zinc disulfide in #113 was studied in r2SCAN, where its magnetic moment per atom equals 0.00 Bohr magnetons per atom.

Within r²SCAN+U fit to orders, BaCo2(PO4)2 in #147 is found to have a magnon band width W_mag (fit to spin configurations) of 1 meV, a Curie-Weiss temperature from energy mapping of -10 K and a magnon speed from a fit to the energies of magnetic configurations of 0.2 km/s.

Within PBEsol, cubic BAs in F-43m is found to have a mean atomic volume of 13.6 Å³/atom. In experiments on it, the volume is 13.63 Å³/atom (diffraction).

Within anisotropic Eliashberg theory in PBEsol, ThRhGe3 in #107 is found to have an anisotropic Eliashberg Tc of 0.0 K.

Within PBEsol, rocksalt scandium arsenide in #225 (at 8 GPa) is found to have a dimensionless electron–phonon coupling λel-ph of 0.114 and an average distance an electron travels between collisions at room temperature of 31.32 nm.

Zr2Br3Cl in Pm was studied in r²SCAN+rVV10, where its magnetic moment per atom equals 0.00 Bohr magnetons per atom.

Within PBE, CsLiMnP2 in #119 is found to have a ΔHf of -0.40 eV/atom.

PbSnS2 in #11 was studied in r²SCAN+rVV10, where its volumetric mass density equals 6.39 g/cm3, its formation energy ΔEcp relative to the most competing phases equals 15 meV/atom and its crystal binding energy relative to isolated atoms equals 3.76 eV/atom. When PbSnS2 (teallite, Pnma) is measured, the density is 6.36 g/cm³.

rock-salt RbH in Fm-3m was studied in PBE (remark: without LO-TO splitting), where its top zone-centre optical mode equals 394 cm⁻¹.

Within revTPSS, Ba4AlSn3 in #25 is found to have a N(E) within ~0.2 eV of EF of 0.605 states/eV per atom.

Within r2SCAN, LiEuHfF7 in #63 is found to have a calculated min. direct gap of 1.31 eV.

zincblende aluminum phosphide (-2% uniaxial strain along [001]) was studied in PBEsol, where its mean atomic volume equals 20.3 Å³/atom.